Calculated properties

| crystal | symmetry | case | theory | remark | result | experimental value |
|---|---|---|---|---|---|---|
| alpha-Sr₂CrO₄ | I4/mmm, tetragonal | - | DFT (r2SCAN) | - | V/N 12.9 Å³ per atom | Sr2CrO4 (Pna21): volume = 14.80 Å³/atom (diffraction) |
| La4CrGa12 | Im-3m | - | DFT (r2SCAN) | - | minimum Cr–Ga interatomic distance 2.77 angstrom; shortest Ga–Ga bond length 2.81 angstrom; minimum La–Ga interatomic distance 3.17 angstrom | - |
| rhombohedral Rb₂Mg₃PaF₁₂ | R3̄m, rhombohedral | - | DFT (r2SCAN) | - | magnetic moment 0.06 Bohr magnetons per atom | - |
| ordered Hf₀.₅Zr₀.₅O₂ | Pc, monoclinic | (F_O–Mg_Hf) defect complex, alloy with ordered site occupancy | hybrid DFT (HSE06) | the host may rearrange around F_O–Mg_Hf(+1) | metastable (+1/0) donor level above the valence band 1.72 eV; metastable (+1/0) donor level below the conduction band 3.86 eV | - |
| tetragonal Ba₆Zn₆ZrS₁₄ | I4/mcm, tetragonal | - | r2SCAN+rVV10 | - | mean vibrational wavenumber of the Ba sublattice 80 cm-1; mean vibrational wavenumber of the Zn sublattice 155 cm-1; mean vibrational wavenumber of the Zr sublattice 164 cm-1; mean vibrational wavenumber of the S sublattice 224 cm-1 | - |
| orthorhombic HfV₅Mo₆ | Immm, orthorhombic | - | DFT (r2SCAN) | - | minimum V–Mo interatomic distance 2.59 angstrom; minimum Hf–Mo interatomic distance 2.73 angstrom | - |
| monoclinic AgCu₂HS₂O₁₀ | C2/m, monoclinic | - | DFT (r2SCAN) | - | ΔH_f -0.98 eV atom⁻¹ | - |
| CuV2Te4 | Pm | - | DFT (r2SCAN) | - | electric field gradient V_zz at Cu -1.46 ×10²¹ V/m²; EFG asymmetry (Cu) 0.47; Cu NQCC (absolute value) 7.77 MHz; frequency of the uppermost Cu NQR line 4.03 MHz | - |